Calculated properties

Sr4Ta3VO12 (C2/m, monoclinic) by r2SCAN meta-GGA -> volume 13 Å³ per atom
IrAgPtNiAl4 (Amm2, orthorhombic) by r2SCAN meta-GGA -> volume 14 Å³ per atom
KNaPt(CN)4·3H2O (Cc, monoclinic) by r²SCAN+rVV10 -> volume 12 Å³ per atom [experiment: volume 13.18 Å³/atom (diffraction)]
NpPuO4 (R-3m, rhombohedral) by r2SCAN meta-GGA -> volume 13 Å³ per atom
NaAgMnBr6 (P312, trigonal) by r²SCAN+U+rVV10 -> volume 28 Å³ per atom
boron phosphide (BP) (P63/mmc, hexagonal), +1.5% biaxial strain in the (0001) plane by r²SCAN+rVV10 -> volume 18 Å³ per atom [experiment: unstrained BP (F-43m): volume 11.77 Å³/atom (diffraction)]
GaRuNbO6 (P-1, triclinic) by r2SCAN meta-GGA -> volume 11 Å³ per atom
Rb2BaHgCl6 (P21/c, monoclinic) by r²SCAN+rVV10 -> volume 32 Å³ per atom
C16H21NO2 (P21) by r²SCAN+rVV10 -> volume 8 Å³ per atom
body-centered cubic strontium, +0.75% biaxial strain in the (111) plane by r²SCAN+rVV10 -> volume 56 Å³ per atom [experiment: unstrained Sr (Fm-3m): volume 56.32 Å³/atom (diffraction)]
Mo5As4 (I4/m, tetragonal) by r2SCAN meta-GGA -> volume 17 Å³ per atom
PbPuO4 (Pbcm) by r2SCAN meta-GGA -> volume 15 Å³ per atom
BaAg2SiTeSe3 (Cm, monoclinic) by r²SCAN+rVV10 -> volume 27 Å³ per atom
Ti2GaC (R3m, rhombohedral) by r2SCAN meta-GGA -> volume 14 Å³ per atom
KNbS3 (Pm-3m) by SCAN -> volume 23 Å³ per atom
Zr2Pt9In (P4/mmm, tetragonal) by r2SCAN meta-GGA -> volume 16 Å³ per atom